Simulation summary

Ru2NbHf (P4/mmm, No. 123)
functional: DFT (r2SCAN)
L* (CIELAB colour): 78
CIELAB a* (+ red, − green): -2
color parameter b*: 1
chroma in the CIE L*a*b* colour space: 2

IrGaSr3O7 (Cm, No. 8)
functional: DFT (r2SCAN)
occupation n_4s per Ga atom: 0.5
centroid of the occupied Ga 4s PDOS (EF = 0): -6.37 eV
occupation n_4p per Ga atom: 0.7
centroid of the occupied Ga 4p PDOS (EF = 0): -3.94 eV
occupation n_5d per Ir atom: 6.4
centroid of the occupied Ir 5d PDOS (EF = 0): -4.84 eV

SnCaSr2N (P4/mmm, No. 123)
functional: r2SCAN+rVV10
absolute value of the nuclear quadrupole coupling constant of calcium: 10.5 MHz
Ca NQR frequency ν_NQR (highest line): 2.24 MHz
Vzz(Sn): 13.6 ×10²¹ V/m²
asymmetry parameter η of the Sn EFG tensor: 0.00
Vzz(N): -0.86 ×10²¹ V/m²
asymmetry parameter η of the N EFG tensor: 0.00

Rh3Zn (I4/mmm, No. 139)
functional: hybrid DFT (HSE06)
DOS within ~0.2 eV of EF: 0.466 states/eV per atom
average electron speed at the Fermi level: 4.381 10⁵ m/s

PuKO2 (R-3m, No. 166)
functional: DFT (r2SCAN)
magnitude of the Pu spin magnetic moment with spin-orbit coupling: 4.23 Bohr magnetons
net μ_spin (SOC): 4.85 μB per formula unit

Cr2S2ICl (Pmm2, No. 25)
functional: r2SCAN+rVV10
mh* (∥ layers): 0.87 m_0
DOS effective mass m*_DOS (holes): 1.7 m_0
hole effective density of states (Nv) at 300 K: 5.3e+19 cm⁻³
E(VB) − E(VB−1) in the spin channel of the valence-band maximum: 0.00 eV
absolute VBM↑–VBM↓ separation: 0.02 eV

PtAgO2 (P2/m, No. 10), substitutional F impurity at the O site, chemical potentials from equilibrium with the decomposition products, lattice site 2n (0.41, 0.5, 0.77)
functional: r2SCAN with HSE06 band edges
formation energy with the Fermi level at midgap: 1.78 eV

BiPd6Ba2As (R-3m, No. 166)
functional: DFT (r2SCAN)
bulk modulus: 78 GPa

Fe2Cs3Cl9 (P6_3/mmc, No. 194)
functional: r2SCAN+U+rVV10
bandgap pressure coefficient αP: -60.8 meV/GPa
calculated band gap volume deformation potential: 1.02 eV
calculated direct-gap volume deformation potential aV: 1.02 eV
logarithmic volume derivative of the magnetic moment: 0.02
bulk modulus −V(∂P/∂V): 16.7 GPa

magnesium aluminium oxide spinel, O vacancy, in the growth regime where the defect forms most readily
functional: r2SCAN with HSE06 band edges
remark: further charges may be stable
formation energy at the VBM for charge state +2: -5.97 eV
formation energy at the VBM for charge state +1: -2.56 eV
formation energy at the VBM for charge state 0: 1.61 eV

Zr3SiO8 (I-42m)
functional: r2SCAN, at 0 K, by one route
spontaneous polarization Ps: 0 μC/cm²

cubic K2O(111) on an ε-GaSe(0001) substrate
functional: r2SCAN+rVV10
work of separation: 0.271 J/m^2
shortest interfacial contact distance: 3.30 Å
interface dipole potential: -1.95 eV

HgBa2O2At2 (C2/m, No. 12)
functional: r2SCAN+rVV10
electron effective mass in a direction tilted 8 degrees from the a axis: 0.36 m_0
electron effective mass along a direction 8° from the reciprocal axis c*: 0.38 m_0
b-axis electron effective mass: 0.44 m_0

HfInAgS4 (Imma, No. 74)
functional: DFT (r2SCAN)
cell volume per atom: 22.5 Å^3/atom

AuPtPdMg (Pmmm, No. 47)
functional: DFT (r2SCAN)
11 component of the elastic stiffness tensor in Voigt notation: 204 GPa
12 component of the elastic stiffness tensor in Voigt notation: 136 GPa
13 component of the elastic stiffness tensor in Voigt notation: 144 GPa
22 component of the elastic stiffness tensor in Voigt notation: 202 GPa
23 component of the elastic stiffness tensor in Voigt notation: 129 GPa
33 component of the elastic stiffness tensor in Voigt notation: 198 GPa

CuCaSb (P6_3/mmc, No. 194)
functional: DFT (r2SCAN)
average on-site harmonic force constant for calcium: 56 N/m
average on-site harmonic force constant for copper: 75 N/m
average on-site harmonic force constant for antimony: 124 N/m

Y3Mg2AgAu3 (Amm2)
functional: DFT (r2SCAN)
Vzz(Mg): 0.34 ×10²¹ V/m²
asymmetry parameter η of the Mg EFG tensor: 0.47
absolute value of the nuclear quadrupole coupling constant of magnesium: 1.62 MHz
Mg NQR frequency ν_NQR (highest line): 0.466 MHz
Vzz(Ag): -3.20 ×10²¹ V/m²
asymmetry parameter η of the Ag EFG tensor: 0.87

Hf3NiPt2Al3 (P-62m)
functional: DFT (r2SCAN)
modulus of elasticity in shear: 86.6 GPa
elastic modulus (E): 222 GPa
Poisson's ratio ν: 0.28
density: 11.7 g/cm3
bulk modulus −V(∂P/∂V): 170 GPa
universal elastic anisotropy (AU): 0.47

Sr4GeN4 (P2_1/c, No. 14)
functional: DFT (r2SCAN)
cv at 298 K: 0.398 J/g·K

Sn2CaBa2 (C2/m, No. 12)
functional: DFT (r2SCAN)
D(EF) with spin-orbit interaction: 0.09 per eV per atom

amorphous As29Ge28Se43
functional: r2SCAN with HSE06's shift
remark: a learned potential made the glass
RI at 1550 nm: 3.090

SnLa2MgO6 (R-3, No. 148), uniaxially strained by +0.8% along [0001]
functional: DFT (r2SCAN)
remark: without LO-TO splitting
highest optical phonon frequency at Γ: 679 cm-1
experiment: unstrained SnLa2MgO6 (P21/c): highest zone-centre phonon = 668.6 cm⁻¹ (powder, Raman)

Pb3Zr5 (P6_3/mcm, No. 193)
functional: DFT (r2SCAN)
occupation n_4d per Zr atom: 3.1
centroid of the occupied Zr 4d PDOS (EF = 0): -1.67 eV
occupation n_6s per Pb atom: 1.4
centroid of the occupied Pb 6s PDOS (EF = 0): -9.43 eV
occupation n_6p per Pb atom: 3.0
centroid of the occupied Pb 6p PDOS (EF = 0): -2.79 eV

TaTi2Sb (P4_2/mmc, No. 131), neutral Ti antisite on the Sb site, 32-atom host supercell, chemical potentials taken from the elemental phases
functional: MACE-MPA-0 (machine-learned potential)
ΔEf: 1.31 eV